paramontroseite VO2 (Pnma) was studied in GGA-PBEsol, where its volume equals 10 Å³ per atom. In experiments on it, the volume is 11.21 Å³/atom (diffraction).
Fe$_{5}$SiO$_{8}$ (No. 160) (transition: Curie) was studied in HSE06 fit to orders, Monte Carlo, where its Curie temperature by the fit to orders in HSE06 equals 553 K.